Computed values

DFT-r2SCAN predicts that Sc3IrAg2 [Cmmm, no. 65] has a B_0 of 108 GPa.

DFT-r2SCAN predicts that NaZn(SO4)F [C2/c] has an elastic tensor component C11 of 103 GPa, an elastic tensor component C12 of 42.9 GPa, an elastic tensor component C13 of 39.5 GPa, an elastic tensor component C22 of 171 GPa, an elastic tensor component C23 of 54.1 GPa and an elastic tensor component C33 of 110 GPa.

DFT-r2SCAN predicts that BiMg2ScO6 [R3, no. 146] (remark: signs depend on the cell's orientation) has an electronic EO coefficient r33^el of -2.30 pm/V, an electronic EO coefficient r13^el of 0.66 pm/V, an electronic EO coefficient r22^el of 1.66 pm/V, an electronic EO coefficient r51^el of 0.67 pm/V, an electronic EO coefficient r41^el of 0.00 pm/V and an electronic EO coefficient r11^el of -0.57 pm/V.

r2SCAN+U gives popovite (Cu5O2(AsO4)2) a mean sound velocity (Debye average) of 3.10 km s⁻¹, a maximum speed of sound in any direction of 7.43 km s⁻¹, a minimum sound velocity over all directions of 2.12 km s⁻¹, a longitudinal acoustic impedance of the polycrystalline aggregate of 28.4 MRayl and a Cahill–Watson–Pohl κ_L,min at T = 300 K of 1.06 W m⁻¹ K⁻¹.

DFT-PBEsol predicts that Ti2PtPd [Cmmm, no. 65] (remark: without LO-TO splitting) has a highest Γ-point phonon frequency of 285 cm-1.

DFT-PBEsol predicts that MgHg2ZnTe2S2 [Fmm2, no. 42] has a transverse sound velocity v_t of the polycrystalline aggregate of 1.608 km s⁻¹ and a Debye temperature derived from elastic moduli of 178.8 K.

r2SCAN+rVV10 predicts that a neutral N vacancy defect (VN) in zirconium chloronitride [R-3m, no. 166] (μ_N at the N-rich limit) has a formation energy before geometry optimization of 4.03 eV.

HLE17 gives In2Ga4NP4As [P1, no. 1] a theoretical electronic band gap of 0.61 eV.

DFT-r2SCAN gives Ru in dilute solid solution in orthorhombic MnAl6 (remark: it replaces Mn; with a chemical potential of -0.93 eV for the replaced atom) an E_sol relative to the pure solute element of -2.57 eV.

DFT-r2SCAN gives Cu3VSeS3 [R3m] (at 300 K) a phonon thermal conductivity of 9.0 W m⁻¹ K⁻¹, a lattice thermal conductivity κ_pure of isotopically pure material of 9.2 W m⁻¹ K⁻¹, a lattice thermal conductivity κ_L for 100 nm grains of 4.0 W m⁻¹ K⁻¹, a thermal diffusivity α (lattice only) of 4.9 mm²/s, a ρc_v of 1.86 MJ/(m³ K) and an anharmonic phonon line width in % of frequency (heat-capacity-weighted average) of 1.5.

DFT-r2SCAN predicts that yttrium monoselenide [P-6m2, no. 187] has a theoretical electronic band gap of 0.00 eV. Experimentally, YSe (Fm-3m) has a band gap of 0 eV (a metal, no gap).

r2SCAN+rVV10 predicts that C3H5N5O3Zn [Cc, no. 9] has an elastic tensor component C11 of 83.9 GPa, an elastic tensor component C12 of 39.4 GPa, an elastic tensor component C13 of 29.3 GPa, an elastic tensor component C22 of 65.1 GPa, an elastic tensor component C23 of 24.0 GPa and an elastic tensor component C33 of 42.0 GPa.

HSE06 with spin–orbit coupling predicts that n-type conduction in calcium monophosphide [P-62m, no. 189] has an absolute Seebeck coefficient S(T = 600 K) at doping level N = 1e+18 cm⁻³ of -597 uV/K, an absolute Seebeck coefficient S(T = 600 K) at doping level N = 1e+19 cm⁻³ of -401 uV/K, an absolute Seebeck coefficient S(T = 600 K) at doping level N = 1e+20 cm⁻³ of -225 uV/K and an absolute Seebeck coefficient S(T = 600 K) at doping level N = 1e+21 cm⁻³ of -103 uV/K.

r2SCAN with spin–orbit coupling gives Cd3ZnO4 [Cmmm, no. 65] (remark: The undoped crystal's own electrons and holes change the coefficient by 10 μV/K or more up to 10¹⁹ per cm³ at 300 K, up to 10²⁰ at 600 K and up to 10²⁰ at 900 K, and the second set's often at heavier doping and lower temperature too. Those values, of which some even have their sign reversed, hang on the gap, and on giving electrons and holes the same relaxation time. r2SCAN usually makes a gap too narrow. HSE06 gives these bands a gap of 0.92 eV) a σ_a/τ (undoped, 300 K) of 0.25 ×10¹⁸ per Ω m s, a σ_a/τ (undoped, 600 K) of 1.8 ×10¹⁸ per Ω m s, a σ_a/τ (undoped, 900 K) of 4.5 ×10¹⁸ per Ω m s, an intrinsic electrical conductivity in the b direction divided by the relaxation time at 300 K of 0.31 ×10¹⁸ per Ω m s, an intrinsic electrical conductivity in the b direction divided by the relaxation time at 600 K of 2.1 ×10¹⁸ per Ω m s and an intrinsic electrical conductivity in the b direction divided by the relaxation time at 900 K of 5.1 ×10¹⁸ per Ω m s.

DFT-r2SCAN predicts that α-Na2S2 [P-62m] has a static ε_r of 6.5.

DFT-r2SCAN gives CrNiRuAl [F-43m] an Al 3p orbital occupancy per atom of 2.4 and an Al 3p-band center vs. E_F (occupied states) of -3.90 eV.

optB88-vdW gives V3S2 [I4/mmm, no. 139] (external pressure of 6 GPa) a lowest optical phonon frequency at Γ (imaginary shown as negative) of 100.4 cm-1.

DFT-HSE06 predicts that Ag2BeSnTe4 [I-42m, no. 121] has a highest Γ-point phonon frequency without LO–TO splitting (HSE06) of 452 cm-1, an integrated molar absorption coefficient of the strongest IR line at the HSE06 level of 747 km/mol per formula unit, a total IR intensity per unit volume (HSE06) of 5.81 km/mol per Å³, a HSE06 IR intensity ratio I_max/ΣI of 53 % and a HSE06 frequency of the most intense IR mode of 373 cm-1.

DFT-HSE06 gives platinum [R-3m, no. 166] a volume per atom of 15.2 Å3/atom. In experiments on Pt (Fm-3m), the volume is 15.08 Å³/atom (diffraction).

HSEsol gives MoCu2 [I4/mmm, no. 139] a volume per atom of 12.6 Å3/atom.

r2SCAN, from the Fermi surface gives Pd8Te [I4/mmm, no. 139] an average Drude plasma frequency of 4.30 eV.

DFT-r2SCAN predicts that the MoRh2 (100) surface [Pnma, no. 62] has a specific surface energy of 2.78 J/m^2.

DFT-r2SCAN gives Li2HoBiS4 [P2/m] an electron mass parallel to the b-axis of 0.22 m_e, a c-axis electron effective mass of 0.46 m_e and an effective electron mass along a* of 21 m_e.

DFT-r2SCAN gives CsMoO2(NO3)3 [C2, no. 5] a maximum longitudinal piezoelectric modulus e of 0.07 C/m2, a maximum thickness-shear electromechanical coupling coefficient k² of 0.1 %, a largest effective transverse piezoelectric coefficient of a clamped film of 0.07 C/m2 and a (e_31,f²/ε)_max of 0.13 GPa.